[r²SCAN] K₂CaP₂O₇ [P2₁/c]: average volume per atom = 14.6 A^3/atom [experimental value: volume = 14.64 Å³/atom (293 K, diffraction)]
[r²SCAN] PuH₂CP₂O₆ [C2/m]: average electron effective mass = 34.00 m0
[r²SCAN] Na₅Dy₄Si₄O₁₆F [I-4]: isochoric specific heat capacity (298 K) = 0.480 J g⁻¹ K⁻¹
[GGA-PBEsol] NaLiZrF₆ [P312]: average electronic part of the relative permittivity = 2.230, mean long-wavelength refractive index = 1.493, refractive index difference n_e − n_o = 0.011
[r²SCAN] Ca₂Ga₀.₇₁₄Al₁.₂₈₆O₅ [Ima2], configurationally random alloy: energy of mixing = 1.7 meV atom⁻¹, solid-solution interaction parameter W = 0.034 eV per shared site, mass density = 3.90 g/cm³, volume expansion relative to Vegard's rule = 0.0 %
[r²SCAN] Ni₃PtSi₄ [P2₁/m]: directionally averaged linear thermal expansion coefficient α_L at 1000 K = 10.7 10⁻⁶/K
[HSE06 with spin–orbit coupling] LiBr·H₂O [Cmcm], holes: highest power factor normalised by the relaxation time at 300 K = 28 ×10¹⁰ W/(m K² s), highest power factor normalised by the relaxation time at 600 K = 55 ×10¹⁰ W/(m K² s), highest power factor normalised by the relaxation time at 900 K = 66 ×10¹⁰ W/(m K² s)
[r²SCAN+rVV10] K₂Ce₂CrSe₆ [C2/m]: shortest Cr–Se bond length = 2.61 Å, shortest Ce–Se bond length = 2.89 Å, shortest K–Se bond length = 3.26 Å
[r²SCAN+U] CaCo(CO₃)₂ [R-3], at 600 K: single-grain lattice thermal conductivity κ_l (a axis, 100 nm grain) = 2.7 W/m-K, κ_L ∥ b (within one 100 nm grain) = 2.7 W/m-K, lattice thermal conductivity along the c axis within a single 100 nm grain = 2.1 W/m-K
[r²SCAN] MnCo₄Ge₆ [I-42m]: manganese site moment = 4.27 μ_B, cobalt site moment = 0.19 μ_B
[r²SCAN and HSE06] CaMn₂As₂ [P-3m1]: electronic contribution to the dielectric constant = 8.88, ionic dielectric constant ε_ion = 4.62, optical index n = 2.98, Δn = 0.030, R (below E_g) = 0.248, electronic polarizability α_e = 18.6 Å³ per formula unit
[r²SCAN] LaRhCN [P4/nmm]: electric field gradient (EFG) V_zz at lanthanum nuclei = -7.60 ×10²¹ V/m², EFG asymmetry parameter η at the La site = 0.00, La quadrupolar coupling constant C_Q (absolute value) = 37.9 MHz, highest-frequency La NQR line = 8.12 MHz, electric field gradient (EFG) V_zz at rhodium nuclei = 4.57 ×10²¹ V/m², EFG asymmetry parameter η at the Rh site = 0.00
[DFT-LDA] MgSnO₂ [Pmm2], free-standing 2D crystal, 2 layers: cleaving energy = 0.32 J m⁻²
[r²SCAN+rVV10] CsK2TlBr4 [P2/m]: average electron effective mass = 0.67 m0
[r²SCAN] Zr3Ge [I-4]: average volume per atom = 21.2 A^3/atom
[r²SCAN+rVV10] TaRuSe₄ [Pmn2₁]: logarithmic volume derivative of the magnetic moment = 0.64, hydrostatic bulk modulus = 33.8 GPa